According to DFT-r2SCAN, Pt5Sn (Cmmm) has a density of states within about 0.2 eV of the Fermi level of 0.831 states/eV per atom. At the DFT-r2SCAN level, tetragonal SrCu5In (I-4m2) shows a colour CIELAB (L*) of 83, a colour CIELAB (a*) of 6, a colour CIELAB (b*) of 12 and a colour CIELAB (C*) of 13. At the DFT-r2SCAN level, orthorhombic Sr2ScAlO5 (Cmc21) (at 300 kelvin) shows a lattice thermal conductivity of 4.9 W/(m K), an isotopically pure lattice thermal conductivity of 5.0 W/(m K), a lattice thermal conductivity in 100 nm grains of 3.7 W/(m K), a lattice thermal diffusivity of 2.1 mm²/s, an isochoric heat capacity of 2.39 MJ/(m³ K) and a heat capacity weighted anharmonic linewidth percent of frequency of 2.0. According to DFT-r2SCAN, monoclinic LaYMn2Si2C (Cm) has a log moment slope with log volume of 1.33 and a hydrostatic bulk modulus of 90.0 GPa. At the r²SCAN+rVV10 with HSE06 band edges level, S_Se in rhombohedral ordered CdSe0.25S0.75 (R3m) (growth conditions giving the lowest defect formation energy) shows a formation energy with Fermi level in mid gap of -0.07 eV. According to DFT-r2SCAN, monoclinic Mg2N2S (C2/m) has a mean distance from the Mg site to its 7 nearest neighbours of 2.463 Å. According to DFT-HSE06, interstitial H in KSi2P3 (C2/c) has a transition level above valence band (+1/0) of 1.64 eV and a transition level below conduction band (+1/0) of 0.04 eV. At the r²SCAN+U level, monoclinic manganese metagermanate(110) (C2/c) (O-terminated, with Mn beneath) shows a surface energy of 0.8 J/m². According to DFT-r2SCAN, orthorhombic SrGaAlTeSe3 (Aem2) has a lowest optical phonon at the zone centre (negative if imaginary) of 45.10 cm⁻¹, a mean electronic relative permittivity of 5.784 and a long-wavelength refractive index (mean over directions) of 2.405. According to DFT-r2SCAN, tetragonal Fe3Co5 (I4mm) has a magnetisation of 2.32 T and a spin polarisation at Fermi level of -62 %. At the r²SCAN+rVV10 level, a-Te0.43Se0.37Sb0.2 (remark: a learned potential made the glass) shows a density of 5.47 g/cm³. According to r²SCAN+U, orthorhombic RbMgMoF6 (Imma) has a volume of 16 Å³ per atom. According to DFT-r2SCAN, K2MgZrSe3S (C2/m) (C2/m order with 50% unlike pairs) has a volume of 26 Å³ per atom. According to DFT-r2SCAN, hexagonal Na3Pd3In2 (P-62m) has a unscreened plasma energy of free electrons of 4.61 eV, a least unscreened plasma energy over polarisations of 4.17 eV, a lowest plasmon of 9.06 eV, a plasmonic quality −ε1/ε2 at 633 nm of 0.18, a sunlight absorbed by an opaque piece of 38 % and a daylight through a 10 nm film of 35 %. According to r²SCAN+rVV10 with HSE06 band edges, a tetragonal Sm2O2Te(101)/orthorhombic GeSe(100) junction (remark: 4f levels left out) has a valence offset (film less substrate) of 0.52 eV and a conduction offset (film less substrate) of 1.22 eV. At the rVV10 level, L12 trinickel aluminide shows an elastic constant C33 of 244 GPa, an elastic constant C44 of 130 GPa and an elastic constant C66 of 130 GPa. In the lab, it shows a C44 of 125 GPa (quoted from Yoo). According to optB86b-vdW, H2O (Cmc21) has a volume of 10 Å³ per atom. Experimentally, it has a volume of 10.72 Å³/atom (diffraction). At the DFT-r2SCAN level, rhombohedral HfZrCN (R3m) shows an electrons per atom (filled shells, Hf 5d) of 2.5, a band centre from the Fermi level (filled shells, Hf 5d) of -4.32 eV, an electrons per atom (filled shells, Zr 4d) of 2.6, a band centre from the Fermi level (filled shells, Zr 4d) of -4.09 eV, an electrons per atom (filled shells, C 2p) of 3.4 and a band centre from the Fermi level (filled shells, C 2p) of -3.58 eV. At the r²SCAN with HSE06 band edges level, C49-TiSi2 deposited on AlGaSb2(110) (remark: this method failed a lab check: a barrier's change between two contacts on one III–V crystal; this method failed a lab check: a barrier's change between two nitrides or other such compounds on Si or Ge) shows an electron barrier of 0.416 eV and a hole barrier of 0.432 eV. According to DFT-HSE06, orthorhombic CsNaGeF6 (Pbcm) has an electronic permittivity of 1.97, a refractive index of 1.40, a birefringence of 0.005, a reflectance below the gap of 0.028 and an electronic polarisability of 8.39 Å³ per formula unit. According to DFT-r2SCAN, tetragonal BaCa2Ti2H14 (I4/mmm) has a bulk over shear modulus of 1.44, a longitudinal sound speed of 6.19 km/s, a transverse sound speed of 3.71 km/s, a mean sound speed of 4.11 km/s, a Debye temperature of 574 K and a minimum lattice thermal conductivity of 1.7 W/(m K). According to HSE06+SOC, holes in LuAgSi (P-62m) has a highest power factor over relaxation time (300 K) of 6.6 ×10¹⁰ W/(m K² s), a highest power factor over relaxation time (600 K) of 13 ×10¹⁰ W/(m K² s) and a highest power factor over relaxation time (900 K) of 18 ×10¹⁰ W/(m K² s). At the DFT-r2SCAN level, hexagonal SrMg2Ag3 (P6/mmm) shows a bulk modulus of 52 GPa. At the DFT-r2SCAN level, trigonal Cs2TiTa6O18 (P-3m1) shows a formation energy of -3.1 eV per atom. According to DFT-r2SCAN, tetragonal ScHfRuAl (P4mm) has an absorption of a small sphere in water (400 to 700 nm) of 10 μm²/μm³ and an absorption of a small sphere in water (700 to 1350 nm) of 3.1 μm²/μm³. At the DFT-r2SCAN level, CaScPd2 (Fm-3m) shows a density of 6.39 g/cm³, an energy above competing phases of 83 meV/atom, a cohesive energy of 4.31 eV/atom and a states at Fermi level of 0.52 per eV per atom. At the DFT-PBEsol level, hexagonal La5Ir19P12 (P-62m) shows a density of 14.03 g/cm³, an energy above competing phases of 8 meV/atom and a states at Fermi level of 0.40 per eV per atom. At the r²SCAN0 level, chalcocyanite (cupric sulfate) shows a theoretical band gap of 5.4 eV. At the DFT-r2SCAN level, Pd7Bi3 (C2/m) shows a volume of 18 Å³ per atom. At the DFT-r2SCAN level, orthorhombic Ca4Cu5O10 (Cmme) shows an electrons per atom (filled shells, Cu 3d) of 9.1, a band centre from the valence band top (filled shells, Cu 3d) of -3.19 eV, an electrons per atom (filled shells, O 2p) of 5.2 and a band centre from the valence band top (filled shells, O 2p) of -3.47 eV. According to DFT-r2SCAN, ZrGa deposited on Ge(001) has an interface energy of 0.03 J/m². At the DFT-r2SCAN level, tetragonal Nb3As2 (P4/m) shows a unscreened plasma energy of free electrons of 2.78 eV, a least unscreened plasma energy over polarisations of 2.48 eV, a lowest plasmon of 20.71 eV, a plasmonic quality −ε1/ε2 at 633 nm of 0.00, a sunlight absorbed by an opaque piece of 42 % and a daylight through a 10 nm film of 23 %.